Simulation summary

Formula & Space group & System & Method & Result & experiment \\
\hline
Mg$_{2}$LaTaO$_{6}$ & No. 148 & uniaxially strained by +2% along [11$\bar{2}$0] & PBEsol & theoretical minimum direct band gap 4.177 eV & - \\
Mg$_{2}$Zn$_{3}$S$_{2}$O$_{3}$ & No. 1 & - & HSE06 & theoretical minimum direct band gap 2.961 eV & - \\
Li$_{4}$SrSb$_{2}$ & No. 166 & - & DD-r2SCANH & theoretical minimum direct band gap 2.443 eV & - \\
Cs$_{3}$FBr$_{2}$ & No. 164 & - & DD-r2SCANH & theoretical minimum direct band gap 7.426 eV & - \\
V$_{2}$Se$_{5}$ & No. 59 & - & r2SCAN & theoretical minimum direct band gap 0.503 eV & - \\
chalcopyrite CdSiAs$_{2}$ & - & - & revPBE0 & theoretical minimum direct band gap 2.127 eV & band gap = 1.55 eV (chalcopyrite) \\
CsAlSeS & No. 40 & +1% [001] uniaxial strain, lateral dimensions fixed & r2SCAN50 & theoretical minimum direct band gap 6.403 eV; strain-induced change in total energy 0.179 meV/atom; uniaxial tensile stress (negative in compression) 0.162 GPa & - \\
MgSe$_{2}$ & No. 166 & +2.4% isotropic strain within the (0001) plane & HSE06 & theoretical minimum direct band gap 1.164 eV; strain-induced change in total energy 7.986 meV/atom; average in-plane normal stress (+ tensile, − compressive) 2.066 GPa & - \\
2H-CuAlO$_{2}$ & - & uniaxially strained by -1.5% along [1$\bar{1}$00] & DD-RSH-CAM & theoretical minimum direct band gap 5.033 eV & - \\
ordered Mg$_{0.6}$Zn$_{0.4}$O & No. 166 & at 2 GPa & WC & theoretical minimum direct band gap 2.941 eV & - \\
chalcopyrite ZnSnN$_{2}$ & - & +1% (001) biaxial strain, out-of-plane dimension fixed & HSE06 & theoretical minimum direct band gap 1.164 eV; strain-induced change in total energy 2.655 meV/atom; average in-plane normal stress (+ tensile, − compressive) 3.090 GPa & - \\
ordered Cd$_{0.25}$Zn$_{0.75}$O & No. 115 & +1% [001] uniaxial strain, lateral dimensions fixed & r2SCANh & theoretical minimum direct band gap 1.475 eV & Cd0.25Zn0.75O (alloy, P63mc): band gap = 2.46 eV (film, near-band-edge luminescence) \\